{"formula": "InAlTe₃", "sg": "Cc, #9", "xc": "r2SCAN+rVV10", "volume [Å3/atom]": 33.9}
{"formula": "Ca₈Si₁₉O₄₀F₁₂", "sg": "P2, #3", "xc": "DFT-r2SCAN", "formation energy [eV per atom]": -3.29}
{"formula": "CaAlSiH", "sg": "P3m1, #156", "xc": "DFT-r2SCAN", "volume [Å3/atom]": 17.4}
{"formula": "Ag3CuF6", "sg": "P21/c", "xc": "r2SCAN+rVV10", "density [g/cm^3]": 6.35, "energy above the lowest-energy combination of other phases [meV per atom]": -22, "cohesive energy of the solid [eV per atom]": 3.35}
{"formula": "RbGaH₂", "sg": "Pnma, #62", "measured": "volume 19.94 Å³/atom (298 K, diffraction)", "xc": "DFT-HSE06", "volume [Å3/atom]": 20.5}
{"formula": "ThTeS", "sg": "Pnma, #62", "xc": "r2SCAN+rVV10", "calculated Kane energy at the minimum direct band gap [eV]": 0.00}
{"formula": "cubic CdO2", "sg": "Pa-3", "xc": "G0W0 with spin-orbit coupling", "calculated bandgap energy [eV]": 3.61}
{"formula": "AgCuAl₂", "sg": "P2/m, #10", "case": "biaxially strained by -1.2% in the (001) plane", "xc": "DFT-r2SCAN", "total DOS at the Fermi energy [states/eV per atom]": 0.289, "mean Fermi velocity ⟨vF⟩ [10⁵ m/s]": 9.148, "energy difference ΔE with respect to the unstrained lattice [meV per atom]": 2.129, "average in-plane normal stress (+ tensile, − compressive) [GPa]": -1.706}